Calculated properties

Calculations on Ba<sub>2</sub>Pt<sub>6</sub>SnSb [C2/m, no. 12] with r2SCAN meta-GGA yield a density of states at the Fermi energy including spin-orbit interaction of 0.43 per eV per atom.
Calculations on Sc<sub>3</sub>Sn [Pm-3m, no. 221] with GW (G₀W₀@PBEsol) yield a density of states within about 0.2 eV of the Fermi energy of 1.954 states/eV per atom and a mean carrier speed at the Fermi energy of 2.229 10⁵ m/s.
Calculations on LiPaVO<sub>5</sub> [C2/c, no. 15] with r2SCAN meta-GGA yield a magnetisation μ<sub>0M</sub> of 0.096 T.
In experiments on the interface of InP with InAs, the conduction band offset is 0.5 eV (InP's edge is the higher). Calculations on the InP–InAs heterointerface on a (001) InAs substrate with HSE06 with spin–orbit coupling yield a conduction band offset (InAs relative to InP) of -0.476 eV, a valence band offset (InP relative to InAs) of -0.233 eV, a calculated band gap of InP of 1.008 eV and a calculated band gap of InAs of 0.300 eV.
Calculations on Na<sub>2</sub>CeCuCl<sub>8</sub> [P-1, no. 2] with r2SCAN+rVV10 shifted to the HSE06 gap yield a refractive index at 589 nm for light polarized at 40° to a of 1.85, a real part of the refractive index at 589 nm with the electric field 38° off the b axis of 2.03 and a refractive index at 589 nm at 26° to the c axis of 2.11.
With Boltzmann equation in r2SCAN, with Sc's mass set to 88.9, we obtain for BiSc(PO<sub>4</sub>)<sub>2</sub> [I-4m2, no. 119] (temperature: 300, grain: 20, mass of: Sc, mass: 88.9) a direction-averaged κ<sub>L</sub> (20 nm grains, 300 K, r²SCAN phonon BTE, one element's mass changed) of 2.03 W/(m·K).
With r2SCAN+rVV10, we obtain for SnP<sub>2</sub>S<sub>6</sub> [R3, no. 146] (temperature: 300 K) a 50% thermal conductivity accumulation frequency of 41 cm^-1 and a 90% thermal conductivity accumulation frequency of 82 cm^-1.
With r2SCAN meta-GGA, we obtain for neutral La on the Mg site in MgLa<sub>2</sub>Cu<sub>3</sub>Zn<sub>4</sub> [P-4m2, no. 115] (40-atom cell, μ<sub>i</sub> = μ<sub>i</sub>(pure element)) a formation energy E<sub>f</sub> of 0.12 eV.
With r2SCAN meta-GGA, we obtain for MnInTiSe<sub>3</sub> [P2<sub>1</sub>/m, no. 11] a centroid of the occupied Ti 3d PDOS (E<sub>VBM</sub> = 0) of -2.33 eV, a per-atom electron population of the occupied Se(4p) states of 4.7 and a centroid of the occupied Se 4p PDOS (E<sub>VBM</sub> = 0) of -3.43 eV.
Calculations on BaCo<sub>2</sub>O<sub>4</sub> [Pmmn, no. 59] with r2SCAN+U yield an energy above hull (E<sub>hull</sub>) of 14 meV per atom and a density of 6.14 g/cm^3.
With r2SCAN meta-GGA, we obtain for VW5Mo4 [P4/mmm] a L* (CIELAB colour) of 79, a CIELAB a* of 2, a b* of 0.00 and a chroma C* of 2.
Measurements on GdFe2 (Fd-3m) find a formation enthalpy of -34.79 kJ/mol (298 K, solution calorimetry in molten Al). Calculations on cubic Laves phase GdFe<sub>2</sub> with r2SCAN meta-GGA yield a ΔH<sub>f</sub> of 0.00 eV per atom.
Calculations on ordered In<sub>0.6</sub>Al<sub>0.4</sub>N [R3m, no. 160] with DFT (PBEsol) (remark: without LO-TO splitting) yield a highest phonon wavenumber at q = 0 (without LO–TO splitting) of 765 cm^-1.
Calculations on TaWNb2Si4P4 [I4mm] with DFT (PBEsol) yield a bulk modulus B<sub>0</sub> of 193 GPa.
With r2SCAN meta-GGA, we obtain for CdHfN<sub>2</sub> [R-3m, no. 166] (+0.8% equibiaxial strain in (0001)) a lowest optical phonon frequency at Γ (imaginary shown as negative) of 65.47 cm^-1, an ε<sub>∞</sub> (isotropic average) of 8.514, an isotropically averaged refractive index n(λ → ∞) of 2.918 and a birefringence (n<sub>e</sub> − n<sub>o</sub>) of -0.207.
With r2SCAN meta-GGA, we obtain for FeNiRh [Imm2] a magnetisation μ<sub>0M</sub> of 1.54 T and a spin polarization of the density of states at the Fermi level of -66 %.
Calculations on La<sub>3</sub>BiO<sub>7</sub> [Cmcm, no. 63] with r2SCAN meta-GGA yield an average QTAIM atomic volume of La of 18.8 Å^3, an average QTAIM atomic volume of Bi of 13.0 Å^3 and an average QTAIM atomic volume of O of 15.2 Å^3.
Calculations on Fd-3m MgRh2O4(110) on P21/m ZrS3(001) with r2SCAN+rVV10 yield a work of interfacial separation of 1.05 J/m^2, a d<sub>min</sub> (film–substrate) of 2.17 Å and an interface dipole barrier of 0.03 eV.
Calculations on LiYB [Cmcm, no. 63] with r2SCAN meta-GGA yield a ΔH<sub>f</sub> of -0.29 eV per atom.
With r2SCAN meta-GGA, we obtain for LaAgTiO<sub>4</sub> [P4/nmm, no. 129] (remark: elastically unstable) a density of 6.37 g/cm^3.
With B3LYP, we obtain for Mg2C [Fm-3m] a 50th-percentile optical transition energy of 5.812 eV.
Calculations on Mn2Rh5ZnB2 [P4/mbm] with r2SCAN meta-GGA yield a shear modulus of 99.5 GPa, a Young's modulus of 257 GPa, a Poisson coefficient of 0.29, a density of 9.50 g/cm^3, a K of 206 GPa and a universal anisotropy index (5G_V/G<sub>R</sub> + K<sub>V</sub>/K<sub>R</sub> − 6) of 0.07.
With r2SCAN+rVV10, we obtain for amorphous Ta<sub>2</sub>O<sub>5</sub>-Nb<sub>2</sub>O<sub>5</sub>-ZrO<sub>2</sub> (30.8 mol% Nb<sub>2</sub>O<sub>5</sub> and 13.1 mol% ZrO<sub>2</sub>, balance Ta<sub>2</sub>O<sub>5</sub>) (remark: a learned potential made the glass) an electronic dielectric constant of 4.40 and a static relative permittivity of 20.6.
Calculations on the R-3m RbLuSe<sub>2</sub> (0001)/I-42d AgInS<sub>2</sub> (101) heterojunction with r2SCAN+rVV10 with HSE06 band edges yield a valence band offset (RbLuSe<sub>2</sub> relative to AgInS<sub>2</sub>) of 1.50 eV and a conduction band offset (RbLuSe<sub>2</sub> relative to AgInS<sub>2</sub>) of 2.70 eV.